First-principles data

When rock-salt barium selenide ((001) biaxial strain, ε∥ = +1%, ε⊥ = 0) is calculated with HSE06@PBE, the calculated Eg is 2.7 eV. In the lab, unstrained BaSe (Fm-3m) shows a band gap of 3.7 eV.
When a free-standing 2D crystal of Ga6TeS2Se3 is calculated with DFT-r2SCAN, the calculated Eg is 2.6 eV.
When Cs2HfO3 [Cmcm] is calculated with DFT-HSE06, the calculated Eg is 5.4 eV.
When Ag2SiSe3 [P-1] is calculated with r²SCAN+rVV10, the calculated Eg is 1.5 eV.
When zinc-blende AlP [F-43m] (+1.6% biaxial strain in the (110) plane) is calculated with DFT-PBEsol, the calculated Eg is 1.3 eV. Experimentally, unstrained AlP (F-43m) has a band gap of 2.42 eV (298 K).
When RaBaW2O8 [I-4] is calculated with DFT-HSE06, the calculated Eg is 6.4 eV.
We ran PBE0@PBE on HfZr3Se8 [P-4m2] (at p = 2 GPa) (remark: doubtful: the step to a band edge, which was taken from another method's bands, may not hold here) and found that its calculated Eg is 1.7 eV.
When cubic barium fluoride is calculated with GW (G0W0@PBE), the calculated Eg is 9.6 eV. As measured, it has a band gap of 10.5 eV.
We ran GW (G0W0@PBEsol) on BeZnS2 [P-4m2] and found that its calculated Eg is 4.2 eV.
We ran DFT-r2SCAN on LiCuMn2O6 [R3] and found that its calculated Eg is 0.8 eV.
When Li5OBr3 [P4/mmm] is calculated with DFT-r2SCAN, the calculated Eg is 5.4 eV.
When elpasolite Cs2NaYF6 [Fm-3m] is calculated with HSE06@PBE, the calculated Eg is 9.4 eV.
When CdCl2-type manganese dichloride is calculated with DFT-HSE06, the calculated Eg is 5.1 eV.
We ran DFT-PBEsol on PtAl [Pnma] (on the lattice of PtSi) and found that its calculated Eg is 0.0 eV. In the lab, unstrained PtAl (P213) shows a band gap of 0 eV (a metal, no gap).
We ran rev-vdW-DF2 on LiBaF3 (lithium barium fluoride) [Pm-3m] (at p = 6 GPa) and found that its calculated Eg is 6.8 eV. In experiments on LiBaF3 (Pm-3m) at ambient pressure, the optical gap is 10.08 eV (single crystal, VUV absorption edge).
We ran HSE06+D3(BJ) on In5BSbPAs4 [Pm] (remark: doubtful: the step to a band edge, which was taken from another method's bands, may not hold here) and found that its calculated Eg is 0.0 eV.
We ran DFT-HSE06 on KBe2F5 [P321] and found that its calculated Eg is 9.6 eV.
When Ge2AsP3 [Pnma] is calculated with HSE06 with spin-orbit coupling, the calculated Eg is 1.6 eV.
When Ca2Lu2Si2O [I4/mmm] is calculated with DFT-r2SCAN, the calculated Eg is 0.0 eV.
When TlGeBr3 [R3c] is calculated with DFT-HSE06, the calculated Eg is 2.3 eV.
When osarsite (OsAsS) [P21/c] is calculated with DFT-HSE06, the calculated Eg is 1.9 eV. When it is measured, the band gap is 1.3 eV.
We ran MS2 on zinc-blende gallium antimonide [F-43m] and found that its calculated Eg is 0.4 eV. When it is measured, the band gap is 0.68 eV (zinc-blende, direct).
When BaZnS2 [Cmc2_1] is calculated with r²SCAN+rVV10, the calculated Eg is 2.2 eV.
When BaBr2F [Cmce] is calculated with DFT-HSE06, the calculated Eg is 3.2 eV.